Cr2(CN2)3 (C2/m)
functional: GGA-PBE
V/N: 11.3 Å³ per atom

CdTiO3 (Pna21)
functional: r²SCAN
V/N: 11.0 Å³ per atom
measured: volume = 11.03 Å³/atom (diffraction)

hexagonal Th3Pt5 (P-62m, No. 189)
functional: r²SCAN
V/N: 22.0 Å³ per atom

trigonal Pt2In3 (P-3m1, No. 164)
functional: r²SCAN
V/N: 20.1 Å³ per atom

cubic W3Cr (Pm-3n, No. 223)
functional: GGA-PBE
V/N: 15.2 Å³ per atom

hexagonal MoNbAlC (P-6m2, No. 187)
functional: GGA-PBEsol
V/N: 13.7 Å³ per atom

L12 Au3Cu
functional: LDA
V/N: 15.2 Å³ per atom
measured: volume = 15.76 Å³/atom (diffraction)

delta-lithium aluminate
functional: r2SCAN0
V/N: 7.6 Å³ per atom
measured: LiAlO2 (P41212): volume = 10.43 Å³/atom (345 K, diffraction)